Calculations on rock-salt EuTe (space group Fm-3m) with rVV10 yield a formation energy of -1.67 eV per atom. As measured, it has a formation enthalpy of -389.9 kJ/mol. Calculations on In3Sn2 (space group #71) with r2SCAN meta-GGA yield a field gradient Vzz (Sn) of 4.00 ×10²¹ V/m² and a field gradient's asymmetry (Sn) of 0.07. With DFT (PBEsol), we obtain for cesium hexafluorouranate(V) (space group #148) a bulk modulus of 9 GPa. With r2SCAN meta-GGA, we obtain for BaSr2F6 (space group I4/mmm) a bulk over shear modulus of 2.20, a longitudinal sound speed of 4.94 km/s, a transverse sound speed of 2.63 km/s, a mean sound speed of 2.94 km/s, a Debye temperature of 338 K and a minimum lattice thermal conductivity of 0.85 W/(m K). Calculations on C56H62Sn2 (space group #2) with DFT-LDA yield a mean electron effective mass of 1.33 electron masses. Calculations on the In0.625Ga0.375As0.1875P0.8125/GaAs interface grown on GaAs(001) with HSE06 + SOC yield an electron barrier from the first layer into the second of 0.0538 eV, a hole barrier from the first layer into the second of -0.255 eV, a computed first layer's gap of 1.51 eV and a computed second layer's gap of 1.30 eV. With r2SCAN meta-GGA, we obtain for Ag2Ca3Sr2 (space group #12) an absorption of a small sphere in water (400 to 700 nm) of 70 μm²/μm³ and an absorption of a small sphere in water (700 to 1350 nm) of 5.7 μm²/μm³. With TASK, we obtain for CsLaTe2 (space group #160) a computed smallest direct gap of 3.396 eV. With r²SCAN+rVV10 with HSE06 band edges, we obtain for TiS2(0001) [P-3m1] on top of RbTbS2(0001) [R-3m] (remark: 4f levels left out) a valence offset (film less substrate) of -0.24 eV and a conduction offset (film less substrate) of -2.75 eV. Calculations on ZnTe (space group P6422) with DFT (PBEsol) yield an elastic constant C33 of 95.08 GPa, an elastic constant C44 of 31.83 GPa, a Poisson's ratio (Hill average) of 0.278, a longitudinal speed of sound in a polycrystal of 3.853 km/s, a transverse speed of sound in a polycrystal of 2.137 km/s and an elastic Debye temperature of 241.9 K. When ZnTe (F-43m) is measured, the Poisson's ratio is 0.3 (isotropic average of measured elastic constants) and the longitudinal speed of sound is 3.8 km/s (298 K). When ZnTe (cubic, F-43m) is measured, the Debye temperature is 225 K (single crystal). With r2SCAN meta-GGA, we obtain for AlBeGaSe4 (space group #82) an isochoric specific heat at 298 K of 0.367 J/(g K). With r2SCAN meta-GGA, we obtain for LuPb3 (space group Pm-3m) (remark: elastically unstable) a density of 11.8 g/cm³. Calculations on ordered Fe3Sn0.5Si0.5 (space group #123) with r2SCAN meta-GGA yield a log moment slope with log volume of 0.75 and a hydrostatic bulk modulus of 157 GPa. With r2SCAN meta-GGA, we obtain for NbZn2 (space group #194) an electrons per atom (filled shells, Nb 4d) of 4.8, a band centre from the Fermi level (filled shells, Nb 4d) of -1.35 eV, an electrons per atom (filled shells, Zn 3d) of 9.9 and a band centre from the Fermi level (filled shells, Zn 3d) of -7.26 eV. Calculations on SnO(001) [P4/nmm] grown on SnSe2(0001) [P-3m1] with r²SCAN+rVV10 yield a work of separation of 0.23 J/m², a shortest distance across of 3.74 Å and an interface dipole of -0.95 eV. With r²SCAN+rVV10, we obtain for Sn-119 Mossbauer data on NiSe3SnTi (space group #11) an isomer shift against CaSnO3 or SnO2 (Sn) of 3.46 mm/s, a quadrupole splitting (Sn) of 1.16 mm/s, a field gradient Vzz (Sn) of -12.8 ×10²¹ V/m² and a field gradient's asymmetry (Sn) of 0.77. With HSE06 hybrid DFT, we obtain for interstitial Ta in wolframite-type ScTaO4 (space group P2/c) (remark: further charges may be stable) a transition level above valence band (+1/0) of 4.63 eV, a transition level below conduction band (+1/0) of 1.20 eV, a transition level above valence band (0/-1) of 4.80 eV, a transition level below conduction band (0/-1) of 1.02 eV, a transition level above valence band (-1/-2) of 5.27 eV and a transition level below conduction band (-1/-2) of 0.56 eV. Calculations on B2Ir3Na (space group #191) with r2SCAN meta-GGA yield a unscreened plasma energy of free electrons of 5.49 eV, a least unscreened plasma energy over polarisations of 4.81 eV, a lowest plasmon of 8.50 eV, a plasmonic quality −ε1/ε2 at 633 nm of 0.15, a sunlight absorbed by an opaque piece of 43 % and a daylight through a 10 nm film of 48 %. Calculations on AlAuCu2 (space group #139) with r2SCAN meta-GGA yield an elastic constant (C11) of 178 GPa, an elastic constant (C12) of 165 GPa, an elastic constant (C13) of 123 GPa, an elastic constant (C33) of 202 GPa, an elastic constant (C44) of 70.8 GPa and an elastic constant (C66) of 94.8 GPa. Calculations on manganese mononitride (space group #216) with r2SCAN meta-GGA yield a density of 5.22 g/cm³, a cohesive energy of 4.45 eV/atom and a states at Fermi level of 0.695 per eV per atom. With r²SCAN+rVV10, we obtain for P63/mmc Cd(0001) on Pm-3m NdHg(111) a work of separation of 1.64 J/m², a shortest distance across of 3.08 Å and a contact potential of 1.21 eV. With r²SCAN+rVV10, we obtain for C11H14N2O4 (space group #4) a hole mass (at 18° from c) of 5.0 m_e, a hole mass (at 18° from the normal to the bc plane) of 6.4 m_e and a hole mass (along b) of 30 m_e. Calculations on SScSe (space group #2) (at 600 kelvin) with r2SCAN meta-GGA yield a cubic forces at classical thermal displacements percent of harmonic of 26, a four phonon percent of heat carrying phonons scattering of 14 and a tunnelling percent of conductivity of 17. With r2SCAN meta-GGA, we obtain for BaMg2Pd2Ga2 (space group R-3m) a field gradient Vzz (Ba) of -5.12 ×10²¹ V/m², a field gradient's asymmetry (Ba) of 0.00, a quadrupole coupling size (Ba) of 29.2 MHz, a highest NQR line (Ba) of 14.6 MHz, a field gradient Vzz (Mg) of 1.26 ×10²¹ V/m² and a field gradient's asymmetry (Mg) of 0.00. Calculations on Ge2Pd8Te (space group #12) with r2SCAN meta-GGA yield an elastic constant (C11) of 159 GPa, an elastic constant (C12) of 121 GPa, an elastic constant (C13) of 110 GPa, an elastic constant (C22) of 199 GPa, an elastic constant (C23) of 144 GPa and an elastic constant (C33) of 198 GPa. Calculations on positive charge carriers (holes) in ordered Ba0.5Ca0.5Al2O4 (space group #162) with r²SCAN + SOC yield a Seebeck coefficient at 900 K (doping 1e+18 per cm³) of 847 μV/K, a Seebeck coefficient at 900 K (doping 1e+19 per cm³) of 649 μV/K, a Seebeck coefficient at 900 K (doping 1e+20 per cm³) of 450 μV/K and a Seebeck coefficient at 900 K (doping 1e+21 per cm³) of 253 μV/K. With r2SCAN meta-GGA, we obtain for ordered VW0.5Mo0.5 (space group #216) a wavelength (dip in reflectance) of 400 nm and a reflectance (dip in reflectance) of 51 %. Calculations on Cu2NiO24P6V3 (space group #1) with r²SCAN+U yield an elastic constant (C11) of 180 GPa, an elastic constant (C12) of 125 GPa, an elastic constant (C13) of 89.9 GPa, an elastic constant (C22) of 196 GPa, an elastic constant (C23) of 100 GPa and an elastic constant (C33) of 207 GPa. Calculations on ordered BaAu3Ga0.5Al0.5 (space group #12) with r2SCAN meta-GGA yield a mean Bader charge (Ba) of 1.42 e, a mean Bader charge (Au) of -0.90 e, a mean Bader charge (Ga) of 0.58 e and a mean Bader charge (Al) of 1.97 e. Calculations on Mg4Nb2O9 (space group P-3c1) with DD-r²SCANH with spin-orbit coupling yield an excess of the least direct gap over the band gap by DD-r2SCANH of 0.00 eV. With r²SCAN with HSE06 band edges, we obtain for a lithium-on-magnesium substitution (Li_Mg) in MgN5O2P3Sr (space group #14) (remark: further charges may be stable) a transition level above valence band (0/-1) of 0.98 eV and a transition level below conduction band (0/-1) of 4.63 eV. With r²SCAN+rVV10, we obtain for ordered KTe0.5Se1.5 (space group #14) a field gradient Vzz (Te) of -33.2 ×10²¹ V/m² and a field gradient's asymmetry (Te) of 0.14.